Ru has an ionization energy of 7.36 eV. The ionization energy of the Xe atom is 12.13 eV.